Calculated properties

compound, space group, system, method, remark, result, expt.
h-BN, P63/mmc, Al on B's site next to Al on B's site, PBE0, Al_B–Al_B(0) has rearranged away from the named sites, binding energy (energy cost of separating the pair) for Al_B^0 + Al_B^0 → (Al_B-Al_B)^0 0.44 eV, -
Zr2Co, No. 140, -, r2SCAN+D3, -, formation energy -0.17 eV atom⁻¹, "formation enthalpy -79.19 kJ/mol (298 K, direct synthesis calorimetry)"
La5Ag4Cd, No. 123, "biaxial ε∥ = +1%, (001) plane", r²SCAN, doubtful, energy relative to the unstrained structure 0.923 meV per atom, -
Ca2BiGaO6, P21/c, -, r²SCAN, -, mean on-site interatomic force constant (IFC) for Ca 127 N/m; mean on-site interatomic force constant (IFC) for Bi 483 N/m; mean on-site interatomic force constant (IFC) for Ga 220 N/m; mean on-site interatomic force constant (IFC) for O 169 N/m, -
YAsP4, No. 11, -, r2SCAN+rVV10, -, formation energy -0.64 eV atom⁻¹, -
Sc7Bi, No. 225, -, r²SCAN, -, plasma frequency 2.30 eV; √⟨v_F²⟩ 2.18 ×10⁵ m/s; ρλ 22.5 ×10⁻¹⁶ Ω m²; transport spin polarisation 29 %, -
AgCd2AlS4, No. 121, Fe substituting for Al (Fe_Al), r2SCAN with HSE06 band edges, -, ε(0/-) − Ev 1.97 eV; Ec − ε(0/-) 0.50 eV, -
Sc6MgTe2, P-62m, -, r²SCAN, -, magnetic moment at the Mg site 0.03 μ_B, -